DFT results

r2SCAN meta-GGA run on Gd3NiAlS7 [P6_3, No. 173], temp. 300 K finished: lattice contribution to the thermal conductivity = 1.9 W/m-K, κ_lat without phonon-isotope scattering = 1.9 W/m-K, lattice contribution to the thermal conductivity with 100 nm grains = 1.3 W/m-K, thermal diffusivity of the lattice = 1.0 mm²/s, CV/V = 1.81 MJ/(m³ K), anharmonic linewidth/frequency (heat-capacity-weighted, %) = 2.1
r2SCAN+U run on Mg2NiNb2O8 [C2/c], at 300 K finished: lattice contribution to the thermal conductivity = 5.9 W/m-K, κ_lat without phonon-isotope scattering = 5.9 W/m-K, lattice contribution to the thermal conductivity with 100 nm grains = 4.2 W/m-K, thermal diffusivity of the lattice = 2.1 mm²/s, CV/V = 2.82 MJ/(m³ K), anharmonic linewidth/frequency (heat-capacity-weighted, %) = 1.7
r2SCAN meta-GGA run on CaZn2P2 [P-3m1], at 600 K finished: lattice contribution to the thermal conductivity = 3.0 W/m-K, κ_lat without phonon-isotope scattering = 3.0 W/m-K, lattice contribution to the thermal conductivity with 100 nm grains = 2.2 W/m-K, thermal diffusivity of the lattice = 1.4 mm²/s, CV/V = 2.13 MJ/(m³ K), anharmonic linewidth/frequency (heat-capacity-weighted, %) = 5.2
r2SCAN meta-GGA run on ZnAlBS4 [I-4, No. 82], temp. 300 K finished: phononic part of the thermal conductivity for heat flow along the crystallographic a axis = 13 W/m-K, κL,b = 13 W/m-K, phonon thermal conductivity parallel to c = 16 W/m-K
r2SCAN meta-GGA run on CuAlSeS [I2_12_12_1, No. 24], temp. 300 K finished: phononic part of the thermal conductivity for heat flow along the crystallographic a axis = 5.3 W/m-K, κL,b = 5.0 W/m-K, phonon thermal conductivity parallel to c = 5.2 W/m-K
r2SCAN+rVV10 run on WTeSe [C2/m, No. 12], temp. 300 K (remark: metallic, and in good metals electrons carry most of the heat; the lattice part leaves out scattering by electrons, so may be too high) finished: phononic part of the thermal conductivity for heat flow along the crystallographic a axis = 3.9 W/m-K, κL,b = 10 W/m-K, phonon thermal conductivity parallel to c = 17 W/m-K
r2SCAN+U run on GdMnGe2O7 [Cmme, No. 67], temp. 300 K finished: lattice contribution to the thermal conductivity = 7.1 W/m-K, κ_lat without phonon-isotope scattering = 7.2 W/m-K, lattice contribution to the thermal conductivity with 100 nm grains = 4.5 W/m-K, thermal diffusivity of the lattice = 2.7 mm²/s, CV/V = 2.65 MJ/(m³ K), anharmonic linewidth/frequency (heat-capacity-weighted, %) = 1.3
r2SCAN meta-GGA run on AgAsTeO6 [P-31c, No. 163], temp. 600 K finished: phononic part of the thermal conductivity for heat flow along the crystallographic a axis = 3.0 W/m-K, κL,b = 3.0 W/m-K, phonon thermal conductivity parallel to c = 0.62 W/m-K
r2SCAN+rVV10 run on FeIn2TeSe3 [P1, No. 1], temp. 300 K finished: phononic part of the thermal conductivity for heat flow along the crystallographic a axis = 2.9 W/m-K, κL,b = 3.0 W/m-K, phonon thermal conductivity parallel to c = 3.8 W/m-K
r2SCAN meta-GGA run on NaBa3RuO6 [R-3c, No. 167], temp. 300 K finished: phononic part of the thermal conductivity for heat flow along the crystallographic a axis = 3.9 W/m-K, κL,b = 3.9 W/m-K, phonon thermal conductivity parallel to c = 4.4 W/m-K
r2SCAN+rVV10 run on chalcopyrite CuGaTe2 [I-42d], at 300 K finished: lattice contribution to the thermal conductivity = 13 W/m-K, κ_lat without phonon-isotope scattering = 13 W/m-K, lattice contribution to the thermal conductivity with 100 nm grains = 5.4 W/m-K, thermal diffusivity of the lattice = 8.8 mm²/s, CV/V = 1.48 MJ/(m³ K), anharmonic linewidth/frequency (heat-capacity-weighted, %) = 0.99; vs measured: thermal conductivity = 7.4 W/(m K) (300 K)
r2SCAN meta-GGA run on BaCuScS3 [Cmcm, No. 63], temp. 600 K finished: lattice contribution to the thermal conductivity = 1.6 W/m-K, κ_lat without phonon-isotope scattering = 1.6 W/m-K, lattice contribution to the thermal conductivity with 100 nm grains = 1.3 W/m-K, thermal diffusivity of the lattice = 0.83 mm²/s, CV/V = 1.90 MJ/(m³ K), anharmonic linewidth/frequency (heat-capacity-weighted, %) = 5.2
r2SCAN+rVV10 run on orthorhombic GeS [Pnma], at 300 K finished: lattice contribution to the thermal conductivity = 5.7 W/m-K, κ_lat without phonon-isotope scattering = 6.0 W/m-K, lattice contribution to the thermal conductivity with 100 nm grains = 4.2 W/m-K, thermal diffusivity of the lattice = 3.1 mm²/s, CV/V = 1.82 MJ/(m³ K), anharmonic linewidth/frequency (heat-capacity-weighted, %) = 1.2; vs measured: thermal conductivity = 2 W/(m K) (single crystal, 298 K, approximate)
r2SCAN meta-GGA run on La3AlCrS7 [P2_1, No. 4], temp. 600 K finished: phononic part of the thermal conductivity for heat flow along the crystallographic a axis = 0.59 W/m-K, κL,b = 0.73 W/m-K, phonon thermal conductivity parallel to c = 0.63 W/m-K
r2SCAN meta-GGA run on TbMoB4 [Pbam, No. 55], temp. 600 K finished: lattice contribution to the thermal conductivity = 13 W/m-K, κ_lat without phonon-isotope scattering = 14 W/m-K, lattice contribution to the thermal conductivity with 100 nm grains = 7.0 W/m-K, thermal diffusivity of the lattice = 3.8 mm²/s, CV/V = 3.45 MJ/(m³ K), anharmonic linewidth/frequency (heat-capacity-weighted, %) = 1.0
r2SCAN meta-GGA run on Ca3Ga2P4 [Pnnm, No. 58], temp. 600 K finished: phononic part of the thermal conductivity for heat flow along the crystallographic a axis = 1.3 W/m-K, κL,b = 1.4 W/m-K, phonon thermal conductivity parallel to c = 2.9 W/m-K